Computed values

1. monoclinic MnTaSe4 (space group P2/m): r2SCAN+rVV10 volume 22.6 Å³/atom
2. tetragonal Ge3Sn (space group P-4m2): optPBE-vdW volume 27.2 Å³/atom
3. tetragonal TaO2 (space group I4_1/a): r2SCAN meta-GGA bulk modulus 264 GPa
4. trigonal GdHBrCl (space group P-3m1): r2SCAN+rVV10 calculated band gap 3.47 eV
5. tetragonal InPbTe2 (space group P4/mmm): r2SCAN meta-GGA energy of formation -0.42 eV/atom
6. CdAl4As2S4 (space group C222): r2SCAN+rVV10 density 3.34 g/cm³, energy above competing phases 51 meV/atom, cohesive energy 4.06 eV/atom
7. tetragonal Cu2ZnSnS4 (100) on top of hexagonal ZnO (11-20): r2SCAN+rVV10 with HSE06 band edges valence offset (film less substrate) 1.86 eV, conduction offset (film less substrate) 0.67 eV
8. hcp Mg (space group P6_3/mmc): r2SCAN meta-GGA shear modulus 22.3 GPa, Young's modulus 56.3 GPa, Poisson ratio 0.26, density 1.79 g/cm³, hydrostatic bulk modulus 39.8 GPa, universal anisotropy index 0.08; vs experiment: shear modulus 17 GPa (hcp), Young's modulus 44.3 GPa (hcp, polycrystal), Poisson's ratio 0.29 (>99% pure), density 1.738 g/cm³ (near STP), bulk modulus 36.8 GPa (hcp, powder, 300 K, energy-dispersive synchrotron XRD)
9. Sr2Ni4ZnGe3 (space group P-4m2): r2SCAN meta-GGA nearest neighbours (Ni–Ge) 2.40 Å, nearest neighbours (Ni–Zn) 2.44 Å, nearest neighbours (Sr–Ni) 3.20 Å
10. C10H11CdNO8 (space group P-1): r2SCAN+rVV10 electrons per atom (filled shells, N 2p) 3.7, band centre from the valence band top (filled shells, N 2p) -5.29 eV, electrons per atom (filled shells, H 1s) 0.5, band centre from the valence band top (filled shells, H 1s) -6.53 eV, electrons per atom (filled shells, Cd 4d) 10, band centre from the valence band top (filled shells, Cd 4d) -6.65 eV
11. GaS (space group P-6m2), interstitial H, in the growth that favours it most: r2SCAN+rVV10 with HSE06 band edges formation energy with Fermi level in mid gap 2.01 eV
12. Ti2Co6B (space group Fm-3m): PBEsol+DMFT largest lasting moment of a d shell in the paramagnet 0.237 μB, largest instantaneous moment of a d shell 1.601 μB, mass enhancement of the quasiparticles 1.547
13. cubic MnPtCoGe (space group F-43m): DFT (PBEsol) net moment 1.34 μB/atom
14. orthorhombic Co3Ir (space group Imm2): r2SCAN meta-GGA permittivity at 633 nm (ε1) -9.6, permittivity at 633 nm (ε2) 38
15. orthorhombic BaTiO3 (100) on a rhombohedral AgScO2 (01-12) substrate: r2SCAN+rVV10 work of separation 1.27 J/m², shortest distance across 1.93 Å, interface dipole 0.09 eV
16. hexagonal CaCu (space group P6_3/mmc): r2SCAN+rVV10 states at the Fermi level 0.50 per eV per atom
17. monoclinic SrCa5Mn4Ga2O16 (space group Pm): r2SCAN+U (remark: metallic, and in good metals electrons carry most of the heat) bulk over shear modulus 2.39, longitudinal sound speed 7.20 km/s, transverse sound speed 3.73 km/s, mean sound speed 4.17 km/s, Debye temperature 548 K, minimum lattice thermal conductivity 1.6 W/(m K)
18. rhombohedral Rb3Sc3TiS8 (space group R-3m): r2SCAN+rVV10 volume 24.6 Å³/atom
19. TaPd2Ga (space group P4/mmm): OFR2 density of states within about 0.2 eV of the Fermi level 0.620 states/eV per atom, mean Fermi velocity 5.058 10⁵ m/s
20. monoclinic CrP4 (space group C2/m): r2SCAN meta-GGA field gradient Vzz (Cr) 1.58 ×10²¹ V/m², field gradient's asymmetry (Cr) 0.66, quadrupole coupling size (Cr) 5.72 MHz, highest NQR line (Cr) 3.06 MHz
21. monoclinic CsO3 (space group P2_1/c): r2SCAN meta-GGA field gradient Vzz (Cs) -2.97 ×10²¹ V/m², field gradient's asymmetry (Cs) 0.03, quadrupole coupling size (Cs) 0.247 MHz, highest NQR line (Cs) 0.053 MHz
22. tetragonal LaPdZnGe2 (space group I-4m2): r2SCAN meta-GGA permittivity at 633 nm (ε1) 2.3, permittivity at 633 nm (ε2) 17
23. tetragonal Sr2Pt4Zn3Ge (space group P-4m2): r2SCAN meta-GGA states at the Fermi level per eV per atom of its element (Sr 4d) 0.42, states at the Fermi level per eV per atom of its element (Pt 5d) 0.24, states at the Fermi level per eV per atom of its element (Zn 3d) 0.009, states at the Fermi level per eV per atom of its element (Ge 4s) 0.042, states at the Fermi level per eV per atom of its element (Ge 4p) 0.81
24. orthorhombic Rb2CmCl5 (space group Pnma): r2SCAN+rVV10 field gradient Vzz (Rb) -2.05 ×10²¹ V/m², field gradient's asymmetry (Rb) 0.91, quadrupole coupling size (Rb) 6.63 MHz, highest NQR line (Rb) 3.74 MHz
25. Ba3La6Co2Cu (space group P-31m): HISS volume 39.6 Å³/atom
26. hexagonal Zr5AgBi3 (space group P6_3/mcm): r2SCAN meta-GGA mean Bader charge (Zr) 1.09 e, mean Bader charge (Ag) -1.15 e, mean Bader charge (Bi) -1.43 e
27. monoclinic Sb2O3 (space group P2_1/c), (010) plane strained biaxially by -3.6%: DFT-LDA energy relative to the unstrained cell 15.21 meV/atom, mean in-plane stress, positive in tension -4.240 GPa
28. trigonal Ag2InAlO4 (space group P-3m1): a thermal average over PBEsol's bands (fitted to HSE06's) electrons' conductivity mass on HSE06's bands 0.406 mₑ
29. cubic Zn4P6ON12 (space group I-43m), vacant Zn site, assuming phase equilibrium with the bulk decomposition products: r2SCAN with HSE06 band edges formation energy with Fermi level at valence band top (charge +2) 4.14 eV, formation energy with Fermi level at valence band top (charge +1) 5.38 eV, formation energy with Fermi level at valence band top (charge -1) 6.15 eV, formation energy with Fermi level at valence band top (charge -2) 7.67 eV
30. CsNaLiNiO2 (space group I-4m2): PET-OMat-S (machine-learned potential) lowest optical phonon at the zone centre (negative if imaginary) -198.7 cm⁻¹
31. Ti3TaGa2N2 (space group P3m1): r2SCAN meta-GGA calculated band gap with spin-orbit coupling 0.00 eV
32. monoclinic C11H16Ag4I4N4 (space group P2/c): r2SCAN+rVV10 mean Bader charge (Ag) 0.36 e, mean Bader charge (C) 0.40 e, mean Bader charge (N) -1.31 e, mean Bader charge (H) 0.06 e, mean Bader charge (I) -0.38 e